First-principles data

Formula & Symmetry & experiment & Theory & Remark & Highest-frequency Γ mode without LO–TO splitting [cm-1] \\
\hline
CoCl2·H2O & Pna21 & - & r2SCAN+U+rVV10 & without LO-TO splitting & 3638 \\
DyFeO$_{3}$ orthoferrite & - & highest zone-centre phonon 639.4 cm⁻¹ (powder, 80 K, Raman) & r2SCAN+U & without LO-TO splitting & 654 \\